Cu₃SF (P2₁) by r2SCAN+rVV10 → calculated band gap 0.14 eV
Cu₅MnF₁₂ (C2/m) by r2SCAN+U → hole mass (along a) 1.3 m_e, hole mass (along b) 2.6 m_e
ZrPtSi (Pnma) by DFT-PBEsol → volume 16.1 Å³ per atom [observed: volume 16.17 Å³/atom (295 K, diffraction)]
SrO₂ (Immm), at 5 gigapascals by DFT-PBEsol → volume 14.2 Å³ per atom [observed: SrO2 (I4/mmm) at ambient pressure: volume 13.76 Å³/atom (diffraction)]
MnFeAl₂ (P4/mmm), +1% isotropic strain within the (100) plane by DFT-PBEsol → net magnetic moment 0.62 μB per atom [observed: unstrained MnFeAl2 (alloy, Pm-3m): saturation moment per atom 0.44 μB (2 K, SQUID)]
WMoMn₄ (F4̄3m) by DFT (r2SCAN) (remark: metallic, and in good metals electrons carry most of the heat) → bulk over shear modulus 1.37, longitudinal sound speed 5.03 km/s, transverse sound speed 3.06 km/s, mean sound speed 3.38 km/s, Debye temperature 422 K, minimum lattice thermal conductivity 1.1 W/(m K)
Ba₂Y₃Se₆ (C2/m) by r2SCAN+rVV10 → bulk modulus 49 GPa
Sr₂PaScSb₄ (P2/m) by r2SCAN+rVV10 → electron mass (at 4° from [101]) 0.33 m_e, electron mass (along b) 0.41 m_e, electron mass (at 6° from [10−1]) 1.8 m_e
KBa3NbO6 (R-3c) by hybrid DFT (HSE06) → calculated least direct gap 4.76 eV, calculated band gap with spin-orbit coupling 4.75 eV
Ru₅CoAl₆ (P4/mmm) by DFT (r2SCAN) → formation energy -0.68 eV per atom
SrZrNi₂ (P4/mmm) by PET-OMat-S (machine-learned potential) → lowest optical phonon at the zone centre (negative if imaginary) 61.88 cm⁻¹
ZnSiSb₂ (I4̄2d), P atom occupying a Sb lattice site, 1/32 substitution by DFT (r2SCAN) → substitution energy -0.35 eV